Simulation summary

| compound | symmetry | system | method | volume per atom [A^3/atom] | lab value |
|---|---|---|---|---|---|
| stibnite Sb2S3 | Pnma, No. 62 | - | r2SCAN+D3(BJ) | 25 | volume 24.37 Å³/atom (diffraction) |
| LaRhAu2 | I4/mmm | - | DFT-HSE06 | 20 | - |
| Ag2IrF6 | C2/m | - | DFT-r2SCAN | 15 | - |
| CeFe(PO4)2 | P-3, No. 147 | - | r2SCAN+U | 12 | - |
| La3Bi | Pm-3m, No. 221 | - | r2SCAN+rVV10 | 32 | - |
| C13H10I2N2O | C2/c, No. 15 | - | r2SCAN+rVV10 | 12 | - |
| LiSr3VO6 | R-3c, No. 167 | - | DFT-PBEsol | 13 | - |
| YAg7Al5 | Imm2, No. 44 | - | DFT-r2SCAN | 17 | - |
| La2GdSbO7 | Imma, No. 74 | - | DFT-r2SCAN | 15 | - |
| Nb2Te2Se | P21/m | - | r2SCAN+rVV10 | 26 | - |
| K3Na6As2P | Immm, No. 71 | biaxially strained by +3% in the (010) plane | DFT-HSE06 | 25 | - |
| ordered Zn0.5Mg0.5Se | P1, No. 1 | - | PET-OMAD-S (machine-learned potential) | 24 | - |